{"formula": "tetragonal SrRuP", "sg": "#129", "case": "ε_biax = -2.4% in the (001) plane", "xc": "r²SCAN", "remark": "without LO-TO splitting", "ω_max(Γ) [1/cm]": 382}
{"formula": "rhombohedral LaSb5O12", "sg": "#166", "xc": "r²SCAN", "remark": "without LO-TO splitting", "ω_max(Γ) [1/cm]": 806, "experiment": "highest zone-centre phonon 794 cm⁻¹ (powder, FTIR absorption)"}
{"formula": "orthorhombic Mo3Ga4", "sg": "#71", "xc": "PET-OMat-S (machine-learned potential)", "remark": "without LO-TO splitting", "ω_max(Γ) [1/cm]": 253}
{"formula": "Mo2GaC MAX phase", "case": "uniaxial [1-100] strain of +2%, laterally clamped", "xc": "HSE06", "remark": "without LO-TO splitting", "ω_max(Γ) [1/cm]": 629}
{"formula": "triclinic C38H40Cl6N6O2S2", "sg": "#2", "xc": "PET-OMAD-S+D3(BJ) (machine-learned potential)", "remark": "without LO-TO splitting", "ω_max(Γ) [1/cm]": 3081}
{"formula": "orthorhombic W2IrRh", "sg": "#65", "xc": "PET-OMAD-S (machine-learned potential)", "remark": "without LO-TO splitting", "ω_max(Γ) [1/cm]": 216}
{"formula": "Fe2Co2Al7", "sg": "C2/m", "xc": "PBEsol", "remark": "without LO-TO splitting", "ω_max(Γ) [1/cm]": 482}
{"formula": "orthorhombic Sr2IrAuIn4", "sg": "#38", "xc": "PBEsol", "remark": "without LO-TO splitting", "ω_max(Γ) [1/cm]": 158}
{"formula": "HfAsSb", "sg": "P4/nmm", "xc": "PET-MAD-S 1.6 (machine-learned potential)", "remark": "without LO-TO splitting", "ω_max(Γ) [1/cm]": 212}
{"formula": "tetragonal La2ZrO2", "sg": "#139", "xc": "PBEsol", "remark": "without LO-TO splitting", "ω_max(Γ) [1/cm]": 460}
{"formula": "tetragonal Ba2TeSe2", "sg": "#139", "xc": "r2SCAN+rVV10", "remark": "without LO-TO splitting", "ω_max(Γ) [1/cm]": 169}
{"formula": "cubic Hf4CF3", "sg": "#221", "xc": "HSE06", "remark": "without LO-TO splitting", "ω_max(Γ) [1/cm]": 434}
{"formula": "PdNiSn4", "sg": "P4/mmm", "xc": "HSE06", "remark": "without LO-TO splitting", "ω_max(Γ) [1/cm]": 172}
{"formula": "orthorhombic ordered In0.5Ga0.5P0.5As0.5", "sg": "#25", "xc": "r²SCAN", "remark": "without LO-TO splitting", "ω_max(Γ) [1/cm]": 343}
{"formula": "triclinic PrMnGeO5", "sg": "#2", "xc": "r2SCAN+U", "remark": "without LO-TO splitting", "ω_max(Γ) [1/cm]": 797}
{"formula": "triclinic ZnIn2Te2S2", "sg": "#1", "xc": "r2SCAN+rVV10", "remark": "without LO-TO splitting", "ω_max(Γ) [1/cm]": 305}
{"formula": "Sr3Fe2O5", "sg": "Immm", "xc": "r²SCAN", "remark": "without LO-TO splitting", "ω_max(Γ) [1/cm]": 555}
{"formula": "tetragonal ordered Si0.25Ge0.75O2", "sg": "#81", "case": "ε_biax = -2.4% in the (001) plane", "xc": "r²SCAN", "remark": "without LO-TO splitting", "ω_max(Γ) [1/cm]": 1048}
{"formula": "rhombohedral ordered In0.8Al0.2As0.6Sb0.4", "sg": "#160", "case": "ε_biax = +0.75% in the (0001) plane", "xc": "PBEsol", "remark": "without LO-TO splitting", "ω_max(Γ) [1/cm]": 304}
{"formula": "tetragonal IrNi6Cu", "sg": "#123", "xc": "SevenNet-0 (machine-learned potential)", "remark": "without LO-TO splitting", "ω_max(Γ) [1/cm]": 271}
{"formula": "scheelite-type strontium molybdate(VI)", "sg": "#88", "xc": "B3LYP", "remark": "without LO-TO splitting", "ω_max(Γ) [1/cm]": 910, "experiment": "highest zone-centre phonon 886 cm⁻¹ (powder, FT-Raman)"}
{"formula": "rhombohedral SrRuHgH6", "sg": "#160", "xc": "AM05", "remark": "without LO-TO splitting", "ω_max(Γ) [1/cm]": 1863}
{"formula": "orthorhombic Al2AsBi", "sg": "#21", "xc": "PBEsol", "remark": "without LO-TO splitting", "ω_max(Γ) [1/cm]": 351}
{"formula": "cubic Ti3Sn", "sg": "#221", "case": "+0.5% [111] uniaxial strain", "xc": "vdW-DF-cx", "remark": "without LO-TO splitting", "ω_max(Γ) [1/cm]": 247}
{"formula": "tetragonal BSi2As", "sg": "#122", "case": "ε_biax = -0.5% in the (100) plane", "xc": "PBEsol", "remark": "without LO-TO splitting", "ω_max(Γ) [1/cm]": 749}
{"formula": "monoclinic Al6PAs5", "sg": "#8", "xc": "PET-OMAD-S (machine-learned potential)", "remark": "without LO-TO splitting", "ω_max(Γ) [1/cm]": 402}
{"formula": "tetragonal LiAgB2Te4", "sg": "#82", "xc": "HSE06", "remark": "without LO-TO splitting", "ω_max(Γ) [1/cm]": 552}
{"formula": "rhombohedral Mg3Ni5O8", "sg": "#166", "xc": "r2SCAN+U", "remark": "without LO-TO splitting", "ω_max(Γ) [1/cm]": 564}
{"formula": "hexagonal barium nickel trioxide (BaNiO3)", "sg": "#186", "case": "uniaxial [11-20] strain of +3%, laterally clamped", "xc": "PBEsol", "remark": "without LO-TO splitting", "ω_max(Γ) [1/cm]": 634}
{"formula": "cubic Ta2NbPt", "sg": "#225", "xc": "LDA", "remark": "without LO-TO splitting", "ω_max(Γ) [1/cm]": 232}
{"formula": "tetragonal Sr3FeO4F", "sg": "#140", "xc": "r2SCAN+U", "remark": "without LO-TO splitting", "ω_max(Γ) [1/cm]": 679}
{"formula": "tetragonal InGa2P3", "sg": "#119", "case": "ε_biax = -1.2% in the (001) plane", "xc": "PET-OMat-S (machine-learned potential)", "remark": "without LO-TO splitting", "ω_max(Γ) [1/cm]": 353}